Simulation summary

## Co₂AgAl₄ (R3m)
GGA-PBEsol results
density of states within about 0.4 eV of the Fermi level: 0.672 states/eV per atom
spin polarisation near the Fermi level: -28.36 %
largest spin moment on one atom: 0.926 μB

## tausonite (SrTiO₃), point defect Zr_Sr, 25% Zr-doped
r2SCAN meta-GGA results
remark: doubtful: the cells may differ in a second way, such as a distortion that only some of them made, so their differences needn't come from the stated change
net spin moment of the cell: 2 μB
largest spin moment on one atom: 0.369 μB

## CrVO4-type FePO₄
r2SCAN+U results
electrons per atom (filled shells, Fe 3d): 5.6
band centre from the valence band top (filled shells, Fe 3d): -6.03 eV
electrons per atom (filled shells, P 3p): 1.0
band centre from the valence band top (filled shells, P 3p): -5.30 eV
electrons per atom (filled shells, O 2p): 5.1
band centre from the valence band top (filled shells, O 2p): -3.11 eV

## α-AlO(OH)
r2SCAN meta-GGA results
bulk modulus: 155 GPa
measured: bulk modulus 145.3 GPa (ultrasonics by Haussühl)

## NaCaHCl₂ (P4/nmm)
r2SCAN meta-GGA results
volume: 19.1 Å³/atom

## La2TaNbO8 (C2)
GGA-PBEsol results
remark: doubtful
electron effective mass: 2.32 m_e

## KH4F5 (I41/a), electrons
r2SCAN + SOC results
Seebeck coefficient at 600 K (doping 1e+18 per cm³): -525 μV/K
Seebeck coefficient at 600 K (doping 1e+19 per cm³): -329 μV/K
Seebeck coefficient at 600 K (doping 1e+20 per cm³): -148 μV/K

## Ac₃GaSi₃ (Imm2)
r2SCAN meta-GGA results
formation energy: -0.67 eV/atom